Crystal, Space group, Case, Theory, Remark, Result, experimental value
La2IrCu3Sn4, "P-4m2, #115", -, r2SCAN, -, colour CIELAB (L*) 78; colour CIELAB (a*) -1; colour CIELAB (b*) 8; colour CIELAB (C*) 8, -
TiIr2Pt, P4/mmm, -, r2SCAN, -, states at Fermi level with spin-orbit coupling 0.36 per eV per atom; cohesive energy with spin-orbit coupling 6.47 eV/atom, -
MgAl2SnO6, R3, +1.5% biaxial strain in the (0001) plane, r2SCAN, -, lowest optical phonon at the zone centre (negative if imaginary) 219.5 cm⁻¹; mean electronic relative permittivity 3.442; long-wavelength refractive index (mean over directions) 1.855; birefringence (extraordinary less ordinary index) -0.049, -
Pr4Mn8GeSi3C4, "P4mm, #99", -, r2SCAN, 4f moments left out, net magnetic moment 0.00 μB/atom, -
LaCoSeO6, P312, "(11-20) surface, ending in O over O and O, from the bulk band edges", r²SCAN+U, -, surface ionization energy 6.67 eV, -
"In2O3–Ga2O3–Al2O3 glass (68 mol% In2O3, 25 mol% Ga2O3, 7 mol% Al2O3)", -, -, r2SCAN, a learned potential made the glass, static dielectric constant 14.946, -
Ba2OsHO6, "Cm, #8", "rubidium replacing barium (Rb_Ba), sublattice concentration 1/10", WC, "not the ground state; doubtful: the moment doesn't fit the electron count, so bands are partly filled on this k-mesh", net spin moment of the cell 3.85 μB; largest spin moment on one atom 0.492 μB, -
Y2Zr2O7, Fd-3m, +3.6% uniaxial strain along [001], HSEsol, -, calculated smallest direct gap 4.327 eV, -
SrPb2Br6, "C2/m, #12", -, r²SCAN+rVV10, -, field gradient Vzz (Sr) 3.65 ×10²¹ V/m²; field gradient's asymmetry (Sr) 0.39; quadrupole coupling size (Sr) 26.9 MHz; highest NQR line (Sr) 4.42 MHz; field gradient Vzz (Pb) 4.03 ×10²¹ V/m²; field gradient's asymmetry (Pb) 0.39, -
TiAuIn, F-43m, +3% biaxial strain in the (001) plane, WC, -, calculated smallest direct gap 0.479 eV, -
Zr2RhPd, "Amm2, #38", -, r2SCAN, -, field gradient Vzz (Rh) 4.81 ×10²¹ V/m²; field gradient's asymmetry (Rh) 0.69; field gradient Vzz (Pd) 7.81 ×10²¹ V/m²; field gradient's asymmetry (Pd) 0.09; quadrupole coupling size (Pd) 125 MHz; highest NQR line (Pd) 37.3 MHz, -
NdIrSi3, I4mm, -, r²SCAN + spin-orbit coupling, "The undoped crystal's own electrons and holes change the coefficient by 10 μV/K or more up to 10²¹ per cm³ at 300 K, up to 10²¹ at 600 K and up to 10²¹ at 900 K, and the second set's often at heavier doping and lower temperature too. Those values hang on the overlap, and on giving electrons and holes the same relaxation time. In the DFT code and without spin-orbit coupling, HSE06 gives these bands no gap", undoped conductivity over relaxation time (300 K) 320 ×10¹⁸ per Ω m s; undoped conductivity over relaxation time (600 K) 320 ×10¹⁸ per Ω m s; undoped conductivity over relaxation time (900 K) 330 ×10¹⁸ per Ω m s, -
ordered ZrBr1.5Cl0.5, "Pmn2_1, #31", -, r²SCAN+rVV10, -, calculated least direct gap 0.62 eV, -
W5P4, "I4/m, #87", -, r2SCAN, -, colour CIELAB (L*) 76; colour CIELAB (a*) 1; colour CIELAB (b*) 3; colour CIELAB (C*) 3, -
Ba3CaRuO6, "R-3c, #167", -, r2SCAN, -, mean spins with what they induce (Ru) 2 μB, -
LaNi5Si2, "Immm, #71", -, r2SCAN, -, "electrons per atom (filled shells, La 5d) 2.4; band centre from the Fermi level (filled shells, La 5d) -2.82 eV; electrons per atom (filled shells, La 4f) 0.2; band centre from the Fermi level (filled shells, La 4f) -2.06 eV; electrons per atom (filled shells, Ni 3d) 8.9; band centre from the Fermi level (filled shells, Ni 3d) -2.18 eV", -
Ba3Rh2In4, C2/m, -, r2SCAN, -, formation energy -0.51 eV/atom, -
Li2LaBiSeS3, "Pm, #6", -, PBEsol, -, longitudinal speed of sound in a polycrystal 3.574 km/s; transverse speed of sound in a polycrystal 1.836 km/s; elastic Debye temperature 217.8 K, -
ScZrSi2, "Amm2, #38", -, r2SCAN, -, "electrons per atom (filled shells, Sc 3d) 2.0; band centre from the Fermi level (filled shells, Sc 3d) -1.88 eV; electrons per atom (filled shells, Zr 4d) 3.3; band centre from the Fermi level (filled shells, Zr 4d) -2.19 eV; electrons per atom (filled shells, Si 3p) 3.0; band centre from the Fermi level (filled shells, Si 3p) -3.46 eV", -
Nb8Cu, "I4/mmm, #139", -, PET-OMat-S (machine-learned potential), without LO-TO splitting, highest zone-center phonon frequency 209 cm-1, -
monoclinic V2Se9(110) covered by tetragonal AlInAs2(001) [zincblende (100)], -, -, r²SCAN+rVV10, -, work of separation 0.61 J/m²; shortest distance across 2.49 Å; interface dipole -0.64 eV, -
cubic antiperovskite Ca3GeO, "Pm-3m, #221", 2 GPa, HSE06, -, volume 20.5 Å³/atom, Ca3GeO (Pm-3m) at ambient pressure: volume 21.14 Å³/atom (diffraction)
Co2Fe3P6TeO24, "P1, #1", -, r²SCAN+U, -, hole mass (at 15° from [1−10]) 6.9 m_e; hole mass (at 15° from [10−1]) 7.1 m_e; hole mass (at 2° from [111]) 10 m_e, -
Cs2NaAmBr6, "Fm-3m, #225", -, HSE06, -, calculated least direct gap 2.62 eV, -
ordered In0.5Ga0.5N, "I-42d, #122", -, r2SCAN, -, shear modulus 78.8 GPa; Young's modulus 204 GPa; Poisson ratio 0.29; density 6.62 g/cm³; hydrostatic bulk modulus 166 GPa; universal anisotropy index 1.2, -
Nb2FeSi2, "Immm, #71", -, r2SCAN, -, interband ε2 (3 eV) 18; interband ε2 (5 eV) 10, -
K2Li2CeSe4, "C2/m, #12", -, r²SCAN+rVV10, -, energy above hull 1 meV/atom; cohesive energy 3.88 eV/atom; density 3.89 g/cm³, -
Mg3InAl, "Pnma, #62", -, r2SCAN, -, shear modulus 26.7 GPa; Young's modulus 68.1 GPa; Poisson ratio 0.27; density 3.40 g/cm³; hydrostatic bulk modulus 50.2 GPa; universal anisotropy index 0.03, -
CsNa2BiSe4, I-42m, -, r2SCAN, -, mean electron effective mass 0.77 m_e, -
La2Co17, "R-3m, #166", -, r2SCAN, -, largest atomic moment 1.97 μB; magnetisation 1.33 T; size of the spin polarisation at Fermi level 69 %; lead of parallel spins over the best other order 92 meV per magnetic atom, -
Cs2BeGeSe4, "Fddd, #70", -, r²SCAN+rVV10, -, electron density of states mass 4.0 m_e; effective density of conduction states at 300 K 2e+20 per cm³; distance to the next conduction band 0.00 eV; hole mass 1.7 m_e; hole density of states mass 3.2 m_e; effective density of valence states at 300 K 1.4e+20 per cm³, -
CoSn3(PO4)4, "Pm, #6", -, r²SCAN+U, -, mean Bader basin volume (Co) 10.4 Å³; mean Bader basin volume (Sn) 12.9 Å³; mean Bader basin volume (P) 2.8 Å³; mean Bader basin volume (O) 15.3 Å³, -